crystal  space group  functional  remark  result  lab value
PbReO₄Cl  Pmn2₁, No. 31  GW (G₀W₀@r2SCAN)  -  QP renormalization factor Z_VBM 0.78; quasiparticle weight at the conduction band minimum 0.79  -
lutetium scandium niobium oxide (LuScNb₂O₈)  Cm, No. 8  PBEsol  without LO-TO splitting  highest-frequency Γ mode without LO–TO splitting 868 cm⁻¹  -
Cu2BeSiSe4  I-42m  r²SCAN  -  maximum polar LO phonon wavenumber 522 cm⁻¹  -
A15 Nb₃In  -  r²SCAN  -  volume 18.7 A^3/atom  volume 18.64 Å³/atom (diffraction)
amorphous C40H40Si20 at 2.395 g/cm³  -  r²SCAN  a learned potential made the glass  static relative permittivity 7.08  -
Ca₅In intermetallic  C2/m, No. 12  r²SCAN  -  volume 38.0 A^3/atom  -
MgAl2Ti3O10  P-1  r²SCAN  -  G 106 GPa; Young's modulus of elasticity 269 GPa  -
Ag2Zn3Al3  C2/m  r²SCAN  -  imaginary part of the interband dielectric function at 0.5 eV 110; imaginary part of the interband dielectric function at 0.75 eV 71; imaginary part of the interband dielectric function at 1 eV 50; imaginary part of the interband dielectric function at 1.25 eV 39; imaginary part of the interband dielectric function at 1.5 eV 35; imaginary part of the interband dielectric function at 2 eV 29  -